PBEsol+DMFT at 600 K with U = 10.5 eV, paramagnetic run on SrNi2O4 (space group P21/m), u: 10.5, double counting: following, kelvin: 600 finished: Eg (DMFT, paramagnetic) = 0.0 eV, largest dynamically screened local magnetic moment along a single axis in the paramagnetic phase (DMFT) = 1.00 Bohr magnetons, largest DMFT instantaneous on-site magnetic moment (z component) = 1.39 Bohr magnetons
r²SCAN+rVV10 run on C6H14ClGdN10O7 (space group P-1) finished: elastic stiffness C45 = 5.4 GPa, elastic stiffness C46 = -0.2 GPa, elastic stiffness C56 = -1.2 GPa
N12 run on cobalt boride (Co₂B) (space group I4/mcm), alternating spin-up and spin-down (001) planes finished: D(E) averaged from about 0.4 eV below to about 0.4 eV above EF = 1.488 states/eV per atom, largest local magnetic moment (spin contribution) = 0.366 Bohr magnetons, relative energy (reference: run with ferromagnetic initial moments) = 46.42 meV per Co atom [expt.: Co2B (tetragonal CuAl2-type, I4/mcm): ordered moment = 0.8 μB (for Co)]
r²SCAN+rVV10 run on Cs₂LiLuBi₂ intermetallic (space group Ibam) finished: Li quadrupolar coupling constant CQ (absolute value) = 0.064 MHz, highest ν_NQR(Li) = 0.035 MHz, EFG Vzz (Lu) = 11.2 ×10²¹ V/m², EFG asymmetry parameter η at the Lu site = 0.87, Lu quadrupolar coupling constant CQ (absolute value) = 944 MHz, highest ν_NQR(Lu) = 186 MHz
r2SCAN run on Ca₂PtIn₈ intermetallic (space group P4/mmm) finished: minimum Pt–In interatomic distance = 2.80 angstrom, In–In nearest-neighbor distance = 3.02 angstrom, minimum Ca–In interatomic distance = 3.23 angstrom
r2SCAN run on Ag₂Zn₃Al₃ intermetallic (space group R32) finished: B0 = 95 GPa
r2SCAN run on Ba₄La₂RuSbO₁₂ (space group C2/m), 300 K finished: cutoff frequency for 50% of the phonon heat transport = 67 1/cm, cutoff frequency for 90% of the phonon heat transport = 244 1/cm
optPBE-vdW run on YV2Al4 (space group I4/mmm), neutral V vacancy, 28-atom cell (remark: doubtful) finished: D(E) averaged from about 0.4 eV below to about 0.4 eV above EF = 0.715 states/eV per atom, spin polarization near the Fermi level = -5.63 %, M_tot per cell = 3.608 Bohr magnetons, largest local magnetic moment (spin contribution) = 1.353 Bohr magnetons
r²SCAN+rVV10 run on aluminum antimonide (110) [F4̄3m]/lead titanate (210) [P4mm] finished: shortest nearest-neighbor distance across the interface = 1.76 angstrom, interface dipole Δ = 0.879 eV
r2SCAN run on indium sulfide (In₄S₃) (space group C2/m) finished: E_form = -0.58 eV atom⁻¹
r2SCAN run on Hf₆ZnGa₂ intermetallic (space group P6̄2m) finished: product of resistivity and electron mean free path along the least favourable axis = 57.5 ×10⁻¹⁶ Ω m²
HSE06 run on Ag3PO4 (space group P-3m1), +1% uniaxial strain along [11-20] finished: frequency of the lowest Γ-point optical mode (negative values denote imaginary frequencies) = 24.69 1/cm
r2SCAN run on Mg₂GeO₄ (space group Fddd) finished: energy above the convex hull = 127 meV per atom, atomisation energy per atom = 5.11 eV atom⁻¹, calculated density = 3.96 g/cm³ [expt.: Mg2GeO4 (olivine, Pnma): density = 4.04 g/cm³]
r²SCAN+U run on Ba₄CaLaFe₆O₁₆ (space group P4/mmm) finished: average sound velocity vm = 3.91 km s⁻¹, max. P-wave velocity VP over all directions = 7.29 km s⁻¹, min. single-crystal sound speed (all directions) = 2.76 km s⁻¹, polycrystalline specific acoustic impedance ρv_L = 38.2 MRayl, minimum lattice thermal conductivity at room temperature (Cahill model) = 1.13 W/m·K
PET-OMAD-S (machine-learned potential) run on AgCuHgGeSe4 (space group I-4) finished: E_form = -0.20 eV atom⁻¹
r2SCAN run on IrPb on amorphous ZrO2 (remark: a learned potential made the glass; this method failed a lab check: effective work function on HfO₂) finished: metal gate effective work function = 4.110 eV
r2SCAN run on NbCo₃In₂ intermetallic (space group P4/mmm) finished: E_form = 0.03 eV atom⁻¹
r2SCAN run on Si₅Ge₃Sn₂ (space group R3m), under 4 GPa finished: frequency of the lowest Γ-point optical mode (negative values denote imaginary frequencies) = 39.70 1/cm
r²SCAN+rVV10 run on magnesium indium antimonide (Mg₄In₁₄Sb₁₇) (space group I4̄m2) finished: cell volume per atom = 33.9 Å3/atom
r²SCAN+rVV10 run on LuCoC2 (space group Amm2) finished: D(E) averaged from about 0.4 eV below to about 0.4 eV above EF = 0.389 states/eV per atom
r²SCAN+D3(BJ)+SOC run on indium scandium aluminum nitride (InScAl₃N₅) (space group R3m), under uniaxial strain of +2.4% in the [0001] direction finished: strain energy = 7.426 meV per atom, σ (uniaxial, tension positive) = 8.232 GPa
HSE06 run on Al₄C₂SeS (space group I4̄), holmium incorporated on the aluminum sublattice (remark: 4f levels left out) finished: charge-state transition level (1+/0) referenced to the VBM = 0.63 eV, charge-state transition level (1+/0) under the CBM = 1.65 eV
r²SCAN shifted to the HSE06 gap run on Cu₂CoGeSe₄ (space group Pmn2₁) finished: calculated offset of the absorption onset above the band gap = 0.15 eV, E_onset (direct absorption, α = 10/μm) = 1.61 eV, direct contribution to the absorption coefficient at 589 nm = 25 per μm, photovoltaic efficiency limit of a 0.5 μm film from direct optical transitions = 29.2 %
r²SCAN+rVV10 run on Gd2SiAt2 (space group P-3m1) finished: EFG Vzz (At) = 10.0 ×10²¹ V/m², EFG asymmetry parameter η at the At site = 0.01
r2SCAN run on PbZn₄S₃Se₂ (space group I4̄m2) finished: E_form = -0.78 eV atom⁻¹
r2SCAN run on strontium magnesium titanium nitride (SrMg₃TiN₄) (space group Cm) (remark: signs depend on the cell's orientation) finished: piezoelectric charge coefficient d31 = -2.3 pC/N, piezoelectric charge coefficient d32 = 1.7 pC/N, piezoelectric charge coefficient d33 = 2.5 pC/N, piezoelectric charge coefficient d35 = 3.0 pC/N
r2SCAN run on scandium manganese germanide (ScMnGe₂) (space group Pbam) finished: E_form = -0.55 eV atom⁻¹
r²SCAN+D3(BJ)-ATM run on wurtzite CdS (space group P6₃mc), under uniaxial strain of +2% in the [0001] direction finished: strain energy = 2.020 meV per atom, σ (uniaxial, tension positive) = 1.314 GPa
r2SCAN run on scandium nickel copper carbide (Sc₂NiCuC) (space group P4/mmm) finished: mean atoms-in-molecules (AIM) basin volume for Sc = 11.0 Å3, mean atoms-in-molecules (AIM) basin volume for Ni = 15.8 Å3, mean atoms-in-molecules (AIM) basin volume for Cu = 23.4 Å3, mean atoms-in-molecules (AIM) basin volume for C = 12.6 Å3
HSE06 run on wurtzite AlN, nitrogen self-interstitial paired with zirconium incorporated on the aluminum sublattice finished: association energy (> 0 is attractive) for Zr_{Al}¹⁺ + Nᵢ¹⁺ -> (Zr_{Al}–Nᵢ)²⁺ = -0.58 eV, association energy (> 0 is attractive) for Zr_{Al}¹⁺ + Nᵢ⁰ -> (Zr_{Al}–Nᵢ)¹⁺ = 0.90 eV, association energy (> 0 is attractive) for Zr_{Al}¹⁺ + Nᵢ¹⁻ -> (Zr_{Al}–Nᵢ)⁰ = 1.72 eV, association energy (> 0 is attractive) for Zr_{Al}¹⁻ + Nᵢ¹⁻ -> (Zr_{Al}–Nᵢ)²⁻ = 2.83 eV
HSE06 run on rhombohedral LaAlO₃, oxygen vacancy paired with calcium incorporated on the lanthanum sublattice (remark: a level of Ca_La–v_O may be missing) finished: association energy (> 0 is attractive) for neutral pair from neutral constituents = 3.80 eV
r2SCAN run on Gd₃SbO₇ (space group Cmcm) (remark: without LO-TO splitting) finished: maximum zone-center phonon frequency (no LO-TO splitting) = 770 1/cm